Computed values

K2ZnGeS4 in I-42m by HSE06 → average volume per atom 23.8 Å^3/atom
CdCu2SiSSe3 in Cm, no. 8, +1.6% uniaxial strain parallel to [100] by PET-MAD-S 1.6+D3(BJ) (machine-learned potential) → average volume per atom 21.2 Å^3/atom
C10H10ClNO3 in P-1 by r2SCAN+rVV10 → average volume per atom 9.6 Å^3/atom
Sc4PdGa3 in P4/mmm by r2SCAN → average volume per atom 18.5 Å^3/atom
LaBiS in P4/nmm, -0.8% biaxial strain in the (001) plane by PET-OMat-S (machine-learned potential) → average volume per atom 27.8 Å^3/atom
Ti2MgSe4 in C2/m, no. 12 by r2SCAN → average volume per atom 21.1 Å^3/atom
MoPt2 in Immm by r2SCAN+SOC → average volume per atom 15.1 Å^3/atom [observed: volume 14.77 Å³/atom (diffraction)]
UK2SbO6 in Fm-3m, no. 225 by r2SCAN+U → average volume per atom 14.2 Å^3/atom
CuBaSi2 in Cmcm, no. 63 by PBEsol → average volume per atom 20.5 Å^3/atom
Ge2Sn4S4TeSe in Cm, no. 8 by r2SCAN → average volume per atom 26.7 Å^3/atom
Ba2TbTaO6 in Fm-3m by r2SCAN → average volume per atom 15.3 Å^3/atom
CuK2Cl3 in I4/mmm, no. 139 by r2SCAN → average volume per atom 26.4 Å^3/atom
ZrNi2Si2 in I4/mmm, +1% biaxial strain in the (001) plane by TM → average volume per atom 13.5 Å^3/atom [observed: unstrained ZrNi2Si2 (I4/mmm): volume 13.61 Å³/atom (diffraction)]
PtCuTi in P6_3/mmc, no. 194 by PBEsol → average volume per atom 14.4 Å^3/atom
FeGeAsO in Pmc2_1, no. 26 by r2SCAN → average volume per atom 16.9 Å^3/atom
Zr2LaMg3 in P4/mmm, no. 123 by r2SCAN → average volume per atom 24.5 Å^3/atom
Mn2Pt3Ni5 in P4/mmm by PBEsol → average volume per atom 12.3 Å^3/atom
Ru3FeSc2 in R-3m, no. 166 by r2SCAN → average volume per atom 15.8 Å^3/atom
Ca6S5Se in C2/m, no. 12 by PBEsol → average volume per atom 22.8 Å^3/atom
CdI2-type MgI2 by r2SCAN+rVV10 → average volume per atom 34.3 Å^3/atom [observed: volume 34.18 Å³/atom (150 K, diffraction)]
CuSc2La in P4mm, no. 99 by HSE12s → average volume per atom 25.2 Å^3/atom
PtPd3Sr2As4 in P-4m2, no. 115 by r2SCAN → average volume per atom 20.0 Å^3/atom
Sn3Ge4C in P3m1, +1% uniaxial strain along [0001] by HSE06 → average volume per atom 24.1 Å^3/atom
ZnNi12Ti3 in P4/mmm, no. 123 by r2SCAN → average volume per atom 11.3 Å^3/atom